DFT results

1. Zn2(PO4)(OH) (space group P-1), holes: r2SCAN + spin-orbit coupling thermoelectric power (TEP) at 900 K with doping of 1e+18 per cubic centimetre 816 μV/K, thermoelectric power (TEP) at 900 K with doping of 1e+19 per cubic centimetre 618 μV/K, thermoelectric power (TEP) at 900 K with doping of 1e+20 per cubic centimetre 420 μV/K, thermoelectric power (TEP) at 900 K with doping of 1e+21 per cubic centimetre 220 μV/K
2. monoclinic NaSr$_2$AlP$_3$ (space group C2/m), temperature: 600 K: r²SCAN a-axis κ$_{ph}$ within one 100 nm crystallite 0.61 W/m-K, grain-interior phonon thermal conductivity parallel to b at 100 nm grain size 0.75 W/m-K, lattice thermal conductivity along the c axis within a single 100 nm grain 0.62 W/m-K
3. tetragonal La$_4$NiB$_{14}$ (space group P4/mnc): r²SCAN free-carrier plasma frequency 2.05 eV, RMS Fermi velocity 3.50 ×10⁵ m/s, ρ$_{0λ}$ product 43.9 ×10⁻¹⁶ Ω m², lowest plasma frequency ω$_p$ 1.87 eV, max. plasma freq. 2.38 eV, ρ$_{0λ}$ along the best axis 34.3 ×10⁻¹⁶ Ω m²
4. triclinic C$_{26}$H$_{12}$S$_8$ (space group P-1): SevenNet-l3i5+D3(BJ) (machine-learned potential) volume 12.7 Å^3/atom; vs experiment: volume = 12.85 Å³/atom (113 K, diffraction)
5. tetragonal Na$_2$La$_2$SbCl$_5$ (space group I4/mmm), P = 1 GPa: r2SCAN+D3(BJ) cell parameter a 6.062 Å, unit-cell parameter c 17.55 Å, density ρ 3.208 g/cm³, average nearest-neighbor distance 2.860 Å
6. MgFeAl6Si2O12(BO3)2 (space group Pmc21): r2SCAN+U avg. Bader vol. (Mg) 5.0 Å^3, avg. Bader vol. (Fe) 11.5 Å^3, avg. Bader vol. (Al) 3.3 Å^3, avg. Bader vol. (Si) 2.8 Å^3, avg. Bader vol. (B) 1.6 Å^3, avg. Bader vol. (O) 15.1 Å^3
7. monoclinic CsKZrS$_3$ (space group C2/c), H interstitial defect ($\mathrm{H_{i}}$): HSE06 (+1/−1) defect level above the top of the valence band 2.08 eV, (+1/−1) defect level below the bottom of the conduction band 0.92 eV
8. MgMnPt2 (space group P4/mmm): r²SCAN distance between the nearest magnesium and platinum atoms 2.72 Å, distance between the nearest manganese and platinum atoms 2.72 Å
9. Cu(111) bonded to Sr-terminated SrZrO$_3$(101): r2SCAN+rVV10 with HSE06 band edges electron Schottky barrier 1.87 eV
10. monoclinic Rb$_8$O$_5$ (space group C2/m): r2SCAN+rVV10 formation enthalpy -1.02 eV per atom
11. Sc3Pd2Mg3Si (space group P-62m): PET-OMAD-S (machine-learned potential) (remark: doubtful: it relaxed to a cell whose proportions differ from the given one's by over 8%) lowest Γ-point phonon frequency excluding acoustic modes (imaginary reported as negative) 85.76 1/cm
12. monoclinic RbGa$_2$P$_5$O$_{16}$ (space group Pc): HSE06 computed direct band gap 6.70 eV, bandgap calculated with spin–orbit coupling (SOC) 6.70 eV